We ran r2SCAN+rVV10 with HSE06 band edges on Nb vacancy in Rb2AgNbS4 (Fddd) (remark: further charges may be stable) and found that its no. of unpaired electrons for defect charge +1 is 0.00, its no. of unpaired electrons for defect charge 0 is 1 and its no. of unpaired electrons for defect charge -1 is 0.00.
When Ca2Cu2Al (#71) is calculated with r2SCAN meta-GGA, the interband imaginary permittivity ε″ at 0.5 eV is 76, the interband imaginary permittivity ε″ at 0.75 eV is 72, the interband imaginary permittivity ε″ at 1 eV is 36, the interband imaginary permittivity ε″ at 1.25 eV is 32, the interband imaginary permittivity ε″ at 1.5 eV is 16 and the interband imaginary permittivity ε″ at 2 eV is 9.8.
In experiments on HfS0.5Se1.5 (alloy, P-3m1), the band gap is 1.35 eV (300 K, optical absorption edge). When ordered HfS0.5Se1.5 (#164) is calculated with HISS+SOC, the theoretical band gap is 1.4 eV.
When SbBr3 (P-1) (at 2 GPa) is calculated with SevenNet-l3i5+D3(BJ) (machine-learned potential) (remark: without LO-TO splitting), the ω_max(Γ) is 184 cm⁻¹.
When Ga 2p core-level photoemission in ordered GaAs0.75P0.25 (#215) (reference: gallium, in space group 64) is calculated with r2SCAN meta-GGA, the binding energy relative to the valence band maximum is 1116.63 eV, the core-level shift is 0.23 eV, the core-level shift in the initial-state approximation is -0.36 eV and the final-state screening contribution to the chemical shift is 0.59 eV.
When Ti6In2N (#164) (at 4.5 GPa) is calculated with optB88-vdW, the density of electronic states g(E) within roughly 0.2 eV on either side of the Fermi level is 1.186 states/eV per atom.
We ran HSE06 hybrid DFT on ordered SnSb0.5As0.5 (#160) and found that its theoretical fundamental gap including spin–orbit effects is 0.00 eV.
We ran r2SCAN+U+rVV10 on RbMnVCl6 (#5) and found that its V–Cl nearest-neighbor distance is 2.38 angstrom, its Mn–Cl nearest-neighbor distance is 2.52 angstrom and its Rb–Cl nearest-neighbor distance is 3.23 angstrom.